Compound & Symmetry & System & Method & Result & experiment \\
\hline
Sc8Fe3RuPd4 & I4/mmm & at 12 GPa & PBEsol+DMFT & electronic heat capacity coefficient γ 10.62 mJ/(mol K²) & - \\
PdAu2Zn & P4/mmm & - & DFT-r2SCAN & energy above hull 0.0 meV/atom; cohesive energy 3.42 eV/atom; states at Fermi level 0.17 per eV per atom; unenhanced Sommerfeld coefficient 1.60 mJ/(mol K²); density 14.86 g/cm³; formation energy with spin-orbit coupling -0.322 eV/atom & - \\
La5YCo3 & C2/m & - & DFT-r2SCAN & energy above hull 101 meV/atom; cohesive energy 4.19 eV/atom; states at Fermi level 0.72 per eV per atom; unenhanced Sommerfeld coefficient 15.21 mJ/(mol K²); density 5.97 g/cm³ & - \\
TaNb3Ru4 & P4/mmm & - & DFT-r2SCAN & energy above hull 61 meV/atom; cohesive energy 6.84 eV/atom; states at Fermi level 0.87 per eV per atom; unenhanced Sommerfeld coefficient 16.40 mJ/(mol K²); density 11.31 g/cm³; formation energy with spin-orbit coupling -0.286 eV/atom & - \\
C15 PuPt2 & - & - & DFT-r2SCAN & energy above hull 0.0 meV/atom; cohesive energy 5.89 eV/atom; states at Fermi level 0.90 per eV per atom; unenhanced Sommerfeld coefficient 6.33 mJ/(mol K²); density 18.43 g/cm³; formation energy with spin-orbit coupling -1.007 eV/atom & formation enthalpy = -190 kJ/mol (298 K, Knudsen effusion mass spectrometry) \\
c-BN & - & - & DFT-r2SCAN & volume at 300 K 5.95 Å³/atom; density at 300 K 3.46 g/cm³; static bulk modulus 392 GPa; bulk modulus at 0 K 378 GPa; bulk modulus at 300 K 378 GPa; heat capacity at constant pressure at 300 K 16.2 J/(mol K) & volume = 5.91 Å³/atom (diffraction), density = 3.48 g/cm³ (cubic, zincblende, theoretical density), bulk modulus = 369 GPa (cubic), heat capacity = 15.96 J/(mol K) (300 K, handbook value) \\
Co3Ru2 & P4/mmm & - & PBEsol+DMFT & electronic heat capacity coefficient γ 43.100 mJ/(mol K²) & - \\
Li5Pd4Pt & P-6m2 & - & r2SCAN, harmonic, at constant volume & harmonic heat capacity at 298 K by r2SCAN 220 J/(mol K) & - \\